Computed values

Q: What does HSE06 give for magnesium incorporated on the scandium sublattice (Mg_Sc) in Li₂ScIO₆ [R3] (remark: further charges may be stable)?
A: The transition level ε(+/0) measured from the VBM is 0.50 eV, the transition level ε(+/0) measured down from the CBM is 4.16 eV, the transition level ε(0/−) measured from the VBM is 0.87 eV and the transition level ε(0/−) measured down from the CBM is 3.79 eV.

Q: What does r2SCAN give for La₂MgCu [P4/mmm]?
A: The spectral width of the indefinite-permittivity range is 0.00 eV and the interband ε_2 averaged over 800–2500 nm is 33.

Task: estimate the r²SCAN+rVV10 result for YAuTe₂ [P-42₁m].
Answer: basal-plane hole effective mass 0.34 mₑ and m_h* along c 0.42 mₑ

Q: What does r²SCAN+rVV10 give for AlOCl [Pmmn] (T = 300 K)?
A: The ω at 50% κ_ph accumulation (100 nm grains) is 132 cm⁻¹ and the ω at 90% κ_ph accumulation (100 nm grains) is 389 cm⁻¹.

Task: estimate the HSE06 result for L12 CrPt₃ [Pm-3m].
Answer: density of states within about 0.4 eV of the Fermi energy 0.801 states/eV per atom, spin polarisation near the Fermi level 48.42 % and maximum local spin moment 3.400 Bohr magnetons
In the lab, it shows an ordered moment of 2.88 μB (for Cr, polarized neutron diffraction).

Task: estimate the DD-RSH-CAM result for chlorine incorporated on the sulfur sublattice (Cl_S) in AuPS₄ [P-1] (site multiplicity 2, Wyckoff letter i, coordinates 0.33, 0.97, 0.83).
Answer: transition level ε(+/0) measured from the VBM 0.75 eV, transition level ε(+/0) measured down from the CBM 1.68 eV, transition level ε(0/−) measured from the VBM 1.74 eV and transition level ε(0/−) measured down from the CBM 0.69 eV

Task: estimate the LDA result for rhombohedral S [R-3] (ε_biax = +0.75% in the (0001) plane).
Answer: average volume per atom 20.5 Å3/atom
Measurements on unstrained S (R-3) find a volume of 24.10 Å³/atom (diffraction).

Q: What does r²SCAN with HSE06 band edges give for interstitial W in wurtzite AlN [P63mc] (in the growth that favours it most) (remark: further charges may be stable)?
A: The formation energy with the Fermi level at midgap is 10.54 eV.